Simulation summary

Fe2VAl (P4/mmm) was studied in r²SCANh, where its largest atomic moment equals 2.85 μB and its magnetisation equals 0.25 T. Within r²SCAN+rVV10, CmPS₃ (#121) is found to have a largest atomic moment of 6.65 μB, a magnetisation of 0.00 T and a lead of parallel spins over the best other order of -6 meV per magnetic atom. Within r²SCAN+D4, mattagamite (CoTe₂) is found to have a largest atomic moment of 1.15 μB, a magnetisation of 0.18 T, a size of the spin polarisation at Fermi level of 100 % and a lead of parallel spins over the best other order of 86 meV per magnetic atom. In experiments on CaCrO3 (Pnma), the ordered moment is 1.2 μB (perovskite, for Cr, quoted experimental value). orthorhombic perovskite CaCrO₃ was studied in r2SCAN meta-GGA, where its largest atomic moment equals 1.57 μB, its magnetisation equals 0.00 T and its lead of parallel spins over the best other order equals -23 meV per magnetic atom. Cu₂MnTiO₆ (copper manganese titanium oxide) (#1) was studied in r²SCAN+U (remark: the magnetic order is undecided), where its largest atomic moment equals 2.55 μB, its magnetisation equals 0.12 T and its lead of parallel spins over the best other order equals -34 meV per magnetic atom. Cd₂MnI₆ (cadmium manganese iodide) (#162) was studied in r²SCAN+U+rVV10, where its largest atomic moment equals 4.63 μB, its magnetisation equals 0.00 T and its lead of parallel spins over the best other order equals -1 meV per magnetic atom. TaWO₅ (tantalum tungsten oxide) (#15) was studied in r²SCAN+U, where its largest atomic moment equals 0.41 μB, its magnetisation equals 0.00 T and its lead of parallel spins over the best other order equals -6 meV per magnetic atom. Within HSE06 hybrid DFT, NaCaOsReO₆ (#4) is found to have a largest atomic moment of 1.17 μB and a magnetisation of 0.00 T.